First-principles data

| Crystal | Space group | System | Functional | Remark | Volume [Å^3/atom] | experimental value |
|---|---|---|---|---|---|---|
| Ta4SrNa3O12 | Im-3, No. 204 | - | r²SCAN | - | 12.1 | - |
| V3Si2Ge4 | C2 | - | MACE-MPA-0 (machine-learned potential) | - | 13.9 | - |
| Cs2HAuBr6 | I4/mmm, No. 139 | - | r²SCAN | - | 33.6 | - |
| Mg2STe | P3m1, No. 156 | at 1 GPa | LDA | - | 26.7 | - |
| TiPbRbCl6 | P1, No. 1 | - | r²SCAN+U+rVV10 | - | 26.4 | - |
| C3H8N2O | P2_1/c, No. 14 | - | r²SCAN+rVV10 | - | 8.1 | volume 9.08 Å³/atom (297 K, diffraction) |
| NbTa2AsP2 | Amm2, No. 38 | uniaxial [001] strain of -2% | GGA-PBEsol | - | 15.9 | - |
| CeBr2 | R3m | - | r²SCAN+rVV10 | - | 32.8 | - |
| TiS2 | R-3m, No. 166 | at 3 GPa | BEEF-vdW | - | 20.1 | TiS2 (C2/m) at ambient pressure: volume 39.12 Å³/atom (diffraction) |
| HgCdMgS3 | C222_1, No. 20 | - | rMS-RPBEl | - | 25.4 | - |
| WTlAsO6 | Ima2, No. 46 | - | r²SCAN | - | 13.5 | - |
| RuNiLaGe2 | I-4m2, No. 119 | - | r²SCAN | - | 18.1 | - |
| Rb2Pb2Te2Se | C2/m | - | r²SCAN+rVV10 | - | 42.0 | - |
| AlK3P2 | C2/c, No. 15 | - | r²SCAN | - | 37.3 | AlK3P2 (P-1): volume 29.67 Å³/atom (diffraction) |
| Ir3Pt | Cmmm, No. 65 | - | GGA-PBEsol | - | 14.3 | - |
| Be4Au3Pd | Im-3m, No. 229 | - | r²SCAN | - | 12.4 | - |
| ZnMg4O5 | C2/c, No. 15 | - | r²SCAN+rVV10 | - | 9.3 | - |
| Sr2AgAl7 | P-4m2 | - | r²SCAN | - | 22.0 | - |
| VSnO4 | I4_1md, No. 109 | - | r²SCAN | - | 10.9 | - |
| CdGeAs2 | P-4m2, No. 115 | - | r²SCAN | - | 25.4 | - |
| Cu3Sr2O5 | Cmmm, No. 65 | - | r²SCAN | - | 13.1 | - |
| GaBiAg2Se4 | I-4, No. 82 | - | WC | - | 27.6 | - |
| IrZn13 | C2/m | - | r²SCAN | - | 14.3 | - |
| Hf2Sc3N4 | R-3m, No. 166 | uniaxial [0001] strain of -1% | r²SCAN+D3(BJ)-ATM | - | 12.7 | - |
| HgMg3S4 | Cmmm, No. 65 | - | r²SCAN | - | 18.6 | - |
| TaAlPt4 | F-43m | - | EAM (force field) | - | 16.6 | - |
| ZnCu8La3 | P3m1, No. 156 | - | r²SCAN | - | 17.1 | - |
| CsRbNiIrO6 | R-3m | - | r²SCAN | - | 14.3 | - |
| NdOF | P-62m, No. 189 | - | r²SCAN+rVV10 | - | 13.5 | NdOF (R-3m): volume 14.74 Å³/atom (diffraction) |
| Sr3Au4In | Immm | - | r²SCAN | - | 29.5 | - |
| SnNi8 | I4/mmm, No. 139 | biaxially strained by -1.5% in the (001) plane | HSE03 | doubtful | 11.9 | - |
| CdSeO3·H2O | Pnma | - | r²SCAN+rVV10 | - | 11.8 | volume 12.27 Å³/atom (293 K, diffraction) |